Calculated properties

formula & symmetry & case & experimental value & method & result \\
\hline
Ga3AlN4 & Pm & - & Ga3AlN4 (alloy, P63mc): band gap = 3.95 eV (film, 106 nm, 300 K, spectroscopic ellipsometry) & hybrid DFT (HSE06) & calculated direct gap E$_g$^dir 3.73 eV; calculated E$_{gap}$ with SO coupling 3.73 eV; crystal density 5.45 g/cm3; E$_{hull}$ (compound itself excluded from the hull) 4 meV/atom \\
Br$_3$Fr$_4$H & Cmmm & - & - & hybrid DFT (HSE06) & calculated direct gap E$_g$^dir 4.06 eV; calculated E$_{gap}$ with SO coupling 3.73 eV; calculated minimum direct band gap with spin-orbit coupling 4.04 eV \\
meyerhofferite (CaB$_3$O$_3$(OH)$_5$·H$_2$O) & - & - & - & r2SCAN+rVV10 & calculated direct gap E$_g$^dir 6.21 eV \\
BaNb$_2$O$_{11}$P$_2$ & R-3c & - & BaNb2O11P2 (R-3m): band gap = 3.55 eV (powder, UV/Vis spectroscopy) & hybrid DFT (HSE06) & calculated direct gap E$_g$^dir 4.17 eV; calculated E$_{gap}$ with SO coupling 4.14 eV \\
Mn$_2$Mo$_3$O$_8$ & P6$_3$mc & on the r2SCAN+U structure & - & B3LYP & calculated direct gap E$_g$^dir 2.90 eV \\
Br$_6$CdKTl & P312 & - & - & hybrid DFT (HSE06) & calculated direct gap E$_g$^dir 2.68 eV; calculated E$_{gap}$ with SO coupling 2.46 eV; calculated minimum direct band gap with spin-orbit coupling 2.53 eV \\
GeLiOsTa & F-43m & - & - & hybrid DFT (HSE06) & calculated direct gap E$_g$^dir 2.22 eV; calculated E$_{gap}$ with SO coupling 1.13 eV; calculated minimum direct band gap with spin-orbit coupling 2.14 eV \\
α-LiO$_4$PZn & - & - & - & hybrid DFT (HSE06) & calculated direct gap E$_g$^dir 6.29 eV \\
BiHg$_3$ISe$_4$ & P6$_3$mc & - & - & DFT (r2SCAN) & calculated direct gap E$_g$^dir 1.61 eV \\
CaCuLaSeTe$_2$ & Cmcm & - & - & hybrid DFT (HSE06) & calculated direct gap E$_g$^dir 1.60 eV; calculated E$_{gap}$ with SO coupling 1.06 eV; calculated minimum direct band gap with spin-orbit coupling 1.46 eV \\
P$_3$Pd$_2$S & C2/c & - & - & hybrid DFT (HSE06) & calculated direct gap E$_g$^dir 1.51 eV \\
BiNa$_3$Sc$_2$Se$_6$ & C2/m & - & - & hybrid DFT (HSE06) & calculated direct gap E$_g$^dir 3.15 eV; calculated E$_{gap}$ with SO coupling 2.52 eV; calculated minimum direct band gap with spin-orbit coupling 2.56 eV \\
Al$_2$BeN$_4$Si & I-42m & - & - & DFT (r2SCAN) & calculated direct gap E$_g$^dir 4.04 eV \\
C$_7$H$_8$BrNO$_2$ & P2$_1$/c & - & - & hybrid DFT (HSE06) & calculated direct gap E$_g$^dir 3.89 eV; calculated E$_{gap}$ with SO coupling 3.83 eV \\
BiK$_2$LaS$_4$ & P2/m & - & - & hybrid DFT (HSE06) & calculated direct gap E$_g$^dir 2.92 eV; calculated E$_{gap}$ with SO coupling 2.29 eV; calculated minimum direct band gap with spin-orbit coupling 2.40 eV \\
Bi4(Te2O10)(IO3)2Cl2 & Cc & - & - & hybrid DFT (HSE06) & calculated direct gap E$_g$^dir 4.34 eV; calculated E$_{gap}$ with SO coupling 3.85 eV; calculated minimum direct band gap with spin-orbit coupling 3.85 eV \\
C28H24N2S2 & P-1 & - & - & hybrid DFT (HSE06) & calculated direct gap E$_g$^dir 2.93 eV; calculated E$_{gap}$ with SO coupling 2.73 eV \\
As$_2$K$_2$O$_7$Pb & R32 & - & - & hybrid DFT (HSE06) & calculated direct gap E$_g$^dir 4.52 eV; calculated E$_{gap}$ with SO coupling 4.35 eV; calculated minimum direct band gap with spin-orbit coupling 4.35 eV \\
BaCa$_6$O$_{17}$V$_4$ & R-3m & - & - & DFT (r2SCAN) & calculated direct gap E$_g$^dir 2.89 eV \\
ZnMnS2 & R3m & - & - & hybrid DFT (HSE06) & calculated direct gap E$_g$^dir 3.16 eV \\
monoclinic C8H19AlCl2N2 & P2_1 & - & - & hybrid DFT (HSE06) & calculated direct gap E$_g$^dir 5.46 eV; calculated E$_{gap}$ with SO coupling 5.38 eV \\
Br$_8$S$_9$Ta$_4$ & I4mm & - & - & hybrid DFT (HSE06) & calculated direct gap E$_g$^dir 1.87 eV; calculated E$_{gap}$ with SO coupling 1.80 eV; calculated minimum direct band gap with spin-orbit coupling 1.85 eV \\
cubic O$_3$Y$_2$ & - & - & band gap = 5.8 eV & hybrid DFT (HSE06) & calculated direct gap E$_g$^dir 5.68 eV \\
KSe$_6$U$_2$ & Pnma & - & - & hybrid DFT (HSE06) & calculated direct gap E$_g$^dir 1.94 eV \\
Cl$_6$Li$_2$SbTl & R-3 & - & - & hybrid DFT (HSE06) & calculated direct gap E$_g$^dir 3.55 eV; calculated E$_{gap}$ with SO coupling 3.23 eV; calculated minimum direct band gap with spin-orbit coupling 3.23 eV \\
Hg$_2$O$_4$W & C2/c & - & - & hybrid DFT (HSE06) & calculated direct gap E$_g$^dir 2.95 eV; calculated E$_{gap}$ with SO coupling 2.79 eV; calculated minimum direct band gap with spin-orbit coupling 2.92 eV \\
SrIrF5 & C2/c & - & - & hybrid DFT (HSE06) & calculated direct gap E$_g$^dir 2.93 eV; calculated E$_{gap}$ with SO coupling 2.81 eV; calculated minimum direct band gap with spin-orbit coupling 2.81 eV \\
BaCuFO$_4$P & P2$_1$2$_1$2$_1$ & - & - & hybrid DFT (HSE06) & calculated direct gap E$_g$^dir 3.99 eV \\
AgInF4 & C2/c & - & - & DFT (r2SCAN) & calculated direct gap E$_g$^dir 1.52 eV \\
CuGaAs2Se2 & Cm & - & - & hybrid DFT (HSE06) & calculated direct gap E$_g$^dir 1.52 eV \\
C10H12ClN3O & P-1 & - & - & hybrid DFT (HSE06) & calculated direct gap E$_g$^dir 4.17 eV; calculated E$_{gap}$ with SO coupling 4.13 eV \\
Cs$_3$GaS$_8$U$_3$ & R-3m & - & - & hybrid DFT (HSE06) & calculated direct gap E$_g$^dir 1.37 eV \\